{"formula": "La2Au3Sb", "sg": "No. 25", "xc": "DFT-r2SCAN", "formation energy [eV per atom]": -1.0}
{"formula": "AuAl8", "sg": "No. 139", "case": "(001) surface, 8.0 Å thick layer", "xc": "DFT (LDA)", "computed bandgap energy [eV]": 0.0}
{"formula": "La3Ni4Ga2", "sg": "No. 12", "case": "-0.8% equibiaxial strain in (100)", "xc": "DFT-r2SCAN", "average DOS within approximately ±0.2 eV of the Fermi level [states/eV per atom]": 0.762, "energy difference ΔE with respect to the unstrained lattice [meV atom⁻¹]": 0.750, "mean in-plane stress σ∥ (positive = tensile) [GPa]": -0.618}
{"formula": "Au2Br3Cl", "sg": "No. 6", "case": "at 8 gigapascals", "xc": "r²SCAN+D3(BJ)", "atomic volume [Å³ per atom]": 21}
{"formula": "W3MoSe4S4", "sg": "No. 156", "xc": "r²SCAN+rVV10 shifted to the HSE06 gap", "refractive index perpendicular to the c axis at 589 nm": 4.80, "index of refraction along c at a wavelength of 589 nm": 3.20}
{"formula": "NbPd3Se4", "sg": "No. 215", "xc": "r²SCAN+rVV10", "imaginary dielectric function ε2 (interband only) at 3 eV": 5.6, "imaginary dielectric function ε2 (interband only) at 5 eV": 4.5}
{"formula": "KNaGa2O(BO3)2", "sg": "P-31c", "xc": "DFT-r2SCAN", "computed direct band gap [eV]": 4.85}
{"formula": "Al3GaP2As2", "sg": "No. 38", "case": "uniaxial [100] strain of -1.6%", "xc": "r²SCAN+D3(BJ)", "atomic volume [Å³ per atom]": 21}
{"formula": "LiCaRuF6", "sg": "P-31c", "xc": "DFT-r2SCAN", "hole effective mass in the ab plane [mₑ]": 34, "hole effective mass along the c axis [mₑ]": 43}
{"formula": "Cmcm Nb2B3(010) on Pm-3m SrTiO3(110)", "xc": "r²SCAN+rVV10", "shortest nearest-neighbour distance across the interface [Å]": 1.94, "interface dipole (ID) [eV]": 0.01}
{"formula": "C10H12O14Y2", "sg": "No. 2", "xc": "r²SCAN+rVV10", "elastic modulus c45 [GPa]": -5.1, "elastic modulus c46 [GPa]": -1.6, "elastic modulus c56 [GPa]": 5.0}
{"formula": "Zr12AgAl3", "sg": "P4/mmm", "xc": "DFT-r2SCAN", "remark": "metallic, and in good metals electrons carry most of the heat", "bulk/shear modulus ratio": 2.09, "longitudinal wave velocity [km s⁻¹]": 5.13, "shear sound velocity [km s⁻¹]": 2.77, "Debye sound velocity vD [km s⁻¹]": 3.09, "T_Debye [K]": 333, "κL,min [W/(m·K)]": 0.78}
{"formula": "Zn3Ni3(AsO4)4", "sg": "No. 14", "xc": "r²SCAN+U", "maximum local moment m_max [Bohr magnetons]": 1.70, "volume magnetization μ0M [T]": 0.00, "FM stabilisation energy against the most favourable competing order [meV per magnetic atom]": -2}
{"formula": "ZnCdSSe", "sg": "Cm", "case": "at 0.5 GPa", "experiment": "Cd0.5Zn0.5S0.5Se0.5 (wurtzite, P63mc): band gap = 2.43 eV (film, 300 K, optical transmission)", "xc": "r²SCAN0", "computed smallest direct gap [eV]": 3.096}
{"formula": "InGaZnO4", "sg": "No. 10", "case": "hafnium-vacancy pair (HfIn–VGa), alloy in an ordered configuration", "xc": "DFT-HSE06", "remark": "Hf_In–v_Ga can rearrange into a lower defect; v_Ga(-2) can rearrange into a lower defect; v_Ga can rearrange into a lower defect", "pair binding energy (Hf_In⁺ + V_Ga²⁻ → (Hf_In-V_Ga)⁻, > 0 is attractive) [eV]": 0.90}
{"formula": "MgRhPt", "sg": "No. 74", "xc": "DFT-r2SCAN", "N_5d(EF) of Pt in states/(eV·Pt atom)": 0.42, "N_4d(EF) of Rh in states/(eV·Rh atom)": 0.79}
{"formula": "Cu2SiSe3", "sg": "Cc", "case": "at 300 K", "xc": "DFT-r2SCAN", "frequency at 50% cumulative lattice thermal conductivity [1/cm]": 28, "frequency at 90% cumulative lattice thermal conductivity [1/cm]": 52}
{"formula": "anti-Th3P4-type Y4Sb3", "case": "(211) surface, outermost layer a half layer of Y, subsurface Y and Sb", "xc": "r²SCAN+rVV10", "average surface energy [J m-2]": 1.17, "mean surface stress (fxx + fyy)/2 (tension positive) [N/m]": 0.5}
{"formula": "Ba3GdIrO6", "sg": "R-3c", "xc": "DFT-r2SCAN", "formation energy [eV per atom]": -2.7}
{"formula": "Ca4Bi6O13", "sg": "Amm2", "xc": "DFT-r2SCAN", "elastic modulus c44 [GPa]": 32.7, "elastic modulus c55 [GPa]": 30.0, "elastic modulus c66 [GPa]": 14.4}
{"formula": "RaYCuSe3", "sg": "No. 63", "xc": "DFT-HSE06", "computed direct band gap [eV]": 2.14, "computed band gap with SOC [eV]": 1.74, "computed smallest same-k valence-to-conduction gap with SOC [eV]": 2.06}
{"formula": "InGeTe3", "sg": "No. 162", "xc": "DFT-r2SCAN", "atomic volume [Å³ per atom]": 34}
{"formula": "alpha-Bi2O3", "sg": "P21/c", "case": "-0.8% biaxial strain in the (001) plane", "experiment": "unstrained Bi2O3 (P21/c): volume = 16.47 Å³/atom (diffraction)", "xc": "DFT-PBEsol", "atomic volume [Å³ per atom]": 16}
{"formula": "K3MnCl6", "sg": "No. 14", "xc": "r²SCAN+U+rVV10", "principal EFG component Vzz at the Mn site [×10²¹ V/m²]": -5.15, "EFG asymmetry parameter η at the Mn site": 0.10, "modulus of the manganese nuclear quadrupole coupling e²Qq/h [MHz]": 41.1, "max. NQR freq. (Mn) [MHz]": 12.3}